Simulation summary

| compound | space group | case | functional | remark | result | experiment |
|---|---|---|---|---|---|---|
| Sn3HfS3Se5 | P3m1 | +1% biaxial strain in the (0001) plane | rev-vdW-DF2 | - | onset of strong absorption (10 per μm) 1.579 eV; reflectance at 589 nm 39.31 %; refractive index at 589 nm 3.978; extinction coefficient at 589 nm 1.199; refractive index at 193 nm 1.402; extinction coefficient at 193 nm 2.377 | - |
| Ga$_{5}$AlN$_{6}$ | Cmmm | - | DD-RSH-CAM | - | theoretical band gap 2.58 eV | - |
| C$_{30}$H$_{24}$Mo$_{4}$N$_{6}$Ni$_{2}$O$_{14}$ | P-1 | - | r²SCAN+rVV10 | - | electrons per atom (filled shells, N 2p) 3.4; band centre from the valence band top (filled shells, N 2p) -4.96 eV; electrons per atom (filled shells, H 1s) 0.7; band centre from the valence band top (filled shells, H 1s) -6.43 eV; electrons per atom (filled shells, Ni 3d) 8.2; band centre from the valence band top (filled shells, Ni 3d) -1.59 eV | - |
| Zr$_{2}$Cu$_{2}$Ga | P4/mbm | - | DFT (r2SCAN) | - | mean Bader charge (Zr) 1.46 e; mean Bader charge (Cu) -1.14 e; mean Bader charge (Ga) -0.64 e | - |
| MnCo$_{4}$Sn$_{6}$ | Cm | - | DFT (r2SCAN) | the magnetic order is undecided | largest atomic moment 4.27 μB; magnetisation 0.00 T; size of the spin polarisation at Fermi level 0.00 %; lead of parallel spins over the best other order -2 meV per magnetic atom | - |
| RbGe$_{2}$VCl$_{8}$ | P-1 | - | r²SCAN+U+rVV10 | - | nearest neighbours (Ge–Cl) 2.25 Å; nearest neighbours (V–Cl) 2.36 Å; nearest neighbours (Rb–Cl) 3.34 Å | - |
| Cs$_{4}$FeO$_{3}$ | P-1 | - | r²SCAN+U+rVV10 | - | Neel temperature 5.2 K; mean field temperature 8.0 K; Curie Weiss temperature -4.1 K; magnon bandwidth 1.3 meV; fastest magnon speed 0.55 km/s; slowest magnon speed 0.25 km/s | - |
| YSc$_{3}$Al$_{4}$Sn$_{4}$ | Cm | - | DFT (r2SCAN) | - | density 5.108 g/cm³; mean distance to the nearest neighbour 2.892 Å; lattice constant a 8.267 Å; lattice constant b 11.76 Å; lattice constant c 5.775 Å; β of the conventional cell 111.0 ° | - |
| Pd$_{5}$SbSe$_{2}$ | I4/mmm | - | r²SCAN+rVV10 | - | interband ε2 (3 eV) 8.2; interband ε2 (5 eV) 5.8 | - |
| Ir6Zn3Al2Ga | Immm | +1.2% shear strain between [001] and [010] | SevenNet-l3i5 (machine-learned potential) | - | lowest optical phonon at the zone centre (negative if imaginary) 78.56 cm⁻¹ | - |
| alpha-cristobalite-like carbon dioxide | P4$_{1}$2$_{1}$2 | - | DFT (PBEsol) | - | volume 7.6 Å³ per atom | CO2 (Pa-3): volume = 14.82 Å³/atom (150 K, diffraction) |
| SrGa$_{2}$AlGe | Imm2 | - | DFT (r2SCAN) | - | field gradient Vzz (Sr) -1.00 ×10²¹ V/m²; field gradient's asymmetry (Sr) 0.60; quadrupole coupling size (Sr) 7.38 MHz; highest NQR line (Sr) 1.19 MHz; field gradient Vzz (Al) -1.34 ×10²¹ V/m²; field gradient's asymmetry (Al) 0.30 | - |
| Cs$_{2}$RbMgI$_{5}$ | Immm | - | r²SCAN+rVV10 | - | energy above hull 60 meV/atom; cohesive energy 2.82 eV/atom; density 3.94 g/cm³; formation energy with spin-orbit coupling -1.527 eV/atom | - |
| La$_{2}$TiIr$_{4}$Ge$_{3}$ | P-4m2 | - | DFT (r2SCAN) | - | shear modulus 55.6 GPa; Young's modulus 149 GPa; Poisson ratio 0.34; density 11.6 g/cm³; hydrostatic bulk modulus 159 GPa; universal anisotropy index 0.05 | - |
| MnRhTiO$_{6}$ | P-31c | - | r²SCAN+U | - | mean Bader charge (Mn) 2.05 e; mean Bader charge (Rh) 1.62 e; mean Bader charge (Ti) 2.35 e; mean Bader charge (O) -1.00 e | - |
| Rb2PbRhCl8 | P-1 | - | r²SCAN+rVV10 | - | theoretical band gap 0.13 eV | - |
| Bi$_{3}$O$_{2}$S$_{3}$ | I4/mmm | - | HSE06+SOC | - | undoped Seebeck coefficient (300 K) -466 μV/K; undoped Seebeck coefficient (600 K) -243 μV/K; undoped Seebeck coefficient (900 K) -165 μV/K | - |
| K$_{3}$In(IO$_{3}$)$_{6}$ | P-1 | - | hybrid DFT (HSE06) | - | theoretical least direct gap 4.76 eV; theoretical band gap with spin-orbit coupling 4.64 eV; theoretical least direct gap with spin-orbit coupling 4.72 eV | - |
| YTiNb | Pm | - | DFT (r2SCAN) | - | largest atomic moment 0.92 μB; magnetisation 0.00 T; size of the spin polarisation at Fermi level 0.00 %; lead of parallel spins over the best other order -30 meV per magnetic atom | - |
| BaV2P2 | I4/mmm | - | DFT (r2SCAN) | - | lattice constant a 3.811 Å; lattice constant c 13.59 Å; density 5.068 g/cm³; mean distance to the nearest neighbour 2.581 Å | - |
| Ta$_{6}$Fe$_{5}$Rh | Immm | - | DFT (r2SCAN) | - | plasma frequency 4.12 eV; rms Fermi velocity 3.82 ×10⁵ m/s; resistivity times mean free path 12.0 ×10⁻¹⁶ Ω m²; lowest plasma frequency 4.04 eV; highest plasma frequency 4.19 eV; resistivity times mean free path along best axis 11.4 ×10⁻¹⁶ Ω m² | - |
| NiCuP | F-43m | - | DFT (r2SCAN) | - | absorption of a small sphere in water (400 to 700 nm) 29 μm²/μm³; absorption of a small sphere in water (700 to 1350 nm) 5.2 μm²/μm³ | - |
| BaTi$_{6}$O$_{13}$ (barium hexatitanate) | P-1 | T = 300 K | DFT (r2SCAN) | - | frequency below which heat is carried (50%) 51 cm-1; frequency below which heat is carried (90%) 221 cm-1 | - |
| Mg$_{2}$S$_{3}$O | P2$_{1}$ | - | DFT (PBEsol) | - | hole mass (harmonic mean over directions) 0.979 m_e; shear modulus (Hill average) 32.12 GPa; Young's modulus (Hill average) 83.81 GPa; highest zone-centre vibration of the computed cell 622.1 cm⁻¹; energy of mixing from MgO2 and MgS2 in the Pa-3 structure 28.45 meV/atom; Poisson's ratio (Hill average) 0.305 | - |